First-principles data

Within r²SCAN, Ag2F5 [P-1] is found to have a mean onsite force constant of the silver atoms of 325 N/m and a mean onsite force constant of the fluorine atoms of 111 N/m. FeV3O8 [Cm] was studied in r2SCAN+U, where its B_0 equals 155 GPa. La4Ag3Zn [P4/mmm] was studied in r²SCAN, where its formation energy per atom equals -0.28 eV atom⁻¹. Sc2PtGe2 [P4/mbm] was studied in r²SCAN, where its imaginary part of the interband dielectric function at 3 eV equals 19 and its imaginary part of the interband dielectric function at 5 eV equals 11. Pb3Bi2O8 [C2/m] was studied in r2SCAN + spin-orbit coupling, where its bandgap (r2SCAN, SOC included) equals 1.59 eV. D022 ZrAl3 [I4/mmm] was studied in optB88-vdW, where its DOS near E_F (about ±0.2 eV) equals 0.355 states/eV per atom, its mean Fermi speed equals 5.832 10⁵ m/s, its Hill-averaged shear modulus G_H equals 76.94 GPa, its isotropic Young's modulus in the Voigt–Reuss–Hill (VRH) scheme equals 181.7 GPa, its stiffness matrix element C11 equals 176.8 GPa and its stiffness matrix element C12 equals 80.42 GPa. In the lab, ZrAl3 (tetragonal, I4/mmm) shows a Young's modulus of 196 GPa. 1T-TaS2 (ε_biax = +2.4% in the (0001) plane) was studied in HSE06+D3(BJ) (remark: without LO-TO splitting), where its highest optical phonon frequency at Γ equals 391 cm-1. As measured, unstrained TaS2 (2H, P63/mmc) has a highest zone-centre phonon of 400 cm⁻¹ (Raman spectroscopy). N-type carriers in Ba2ZrGeO6 [Fm-3m] was studied in HSE06 + spin-orbit coupling, where its Seebeck coefficient at 300 K and a carrier concentration of 1e+18 cm⁻³ equals -528 μV/K, its Seebeck coefficient at 300 K and a carrier concentration of 1e+19 cm⁻³ equals -335 μV/K, its Seebeck coefficient at 300 K and a carrier concentration of 1e+20 cm⁻³ equals -174 μV/K and its Seebeck coefficient at 300 K and a carrier concentration of 1e+21 cm⁻³ equals -71 μV/K. The 119Sn Mössbauer spectrum of ZrTa6Sn6 [P6/mmm] was studied in r²SCAN, where its average Mössbauer isomer shift (IS) referenced to CaSnO3 or SnO2 equals 1.68 mm/s. RbNaMg2Sb2 [P4mm] was studied in r2SCAN+rVV10, where its shortest Mg–Sb bond length equals 2.88 Å, its shortest Na–Sb bond length equals 3.48 Å and its shortest Rb–Sb bond length equals 3.57 Å. Within r²SCAN, Pd2AgAl3 [P4/mmm] is found to have a density of electronic states at ε_F of 0.24 per eV per atom. A S atom occupying a N lattice site in Zn(NH3)CO3 [Pna2_1] (in equilibrium with the competing phases the host would decompose into) was studied in r2SCAN+rVV10 with HSE06 band edges, where its formation energy (charge -1, Fermi level at VBM) equals 6.00 eV. Within HSE06+D3(BJ), 2H-WSe2 (uniaxial [0001] strain of -3%) is found to have a computed band gap of 1.32 eV. Measurements on WSe2 (P63/mmc) find a band gap of 1.2 eV (n-type). Within HSE, Ra4LaIr3O12 [C2/m] is found to have a computed E_g (direct) of 1.31 eV. Y4In5 [P6_3/mcm] was studied in r²SCAN, where its product of resistivity and electron mean free path along the least favourable axis equals 33.1 ×10⁻¹⁶ Ω m². Na2NiCoF6 [P21/c] was studied in r2SCAN+U, where its shortest Ni–F bond length equals 2.01 Å, its shortest Co–F bond length equals 2.04 Å and its shortest Na–F bond length equals 2.26 Å. ZnGa2SiAs4 [I-42m] was studied in r²SCAN, where its energy separation ΔE to the next valence band equals 0.00 eV. SrAg2In6 [P4/mmm] was studied in r²SCAN, where its free-carrier plasma frequency equals 6.11 eV, its Fermi velocity v_F (rms) equals 9.14 ×10⁵ m/s, its resistivity–mean free path product (ρλ) equals 13.5 ×10⁻¹⁶ Ω m², its ħω_p,min equals 3.36 eV, its ħω_p (max) equals 7.10 eV and its product of bulk resistivity and mean free path (ρ_0λ) along the optimal axis equals 10.5 ×10⁻¹⁶ Ω m². Cmm2 V2MoO8(010) on Fd-3m Ge(110) was studied in r2SCAN+rVV10 with HSE06 band edges, where its VBO (film − the substrate) equals -1.64 eV and its CBO (film − the substrate) equals -0.359 eV. K2TiO3 [Cmcm] was studied in HSE, where its clamped-ion dielectric permittivity ε(∞) equals 2.99, its refractive index n equals 1.73, its birefringence Δn equals 0.159, its reflectance in the transparent region below the gap equals 0.071 and its α_el equals 9.03 Å³ per formula unit. Within r2SCAN+U, Fe7W(PO4)12 [P1] is found to have a computed band gap of 0.00 eV. Within r²SCAN, RaPb3O4 [P-62c] is found to have a hole effective mass m_h* in the (001) plane of 1.1 m0 and a c-axis hole mass m_h,c of 2.2 m0. Within GGA-PBEsol, Ba2TeSe [P4/mmm] is found to have a computed band gap of 0.75 eV. the Ag(111)/N-terminated TaN(0001) (tungsten carbide structure) interface was studied in r2SCAN+rVV10, where its interface separation energy equals 1.83 J m⁻², its W_ad (capped at 2γ_metal) equals 1.83 J m⁻², its Young's contact angle equals 61.5 degrees and its separation between the metal and substrate slabs equals 2.02 Å.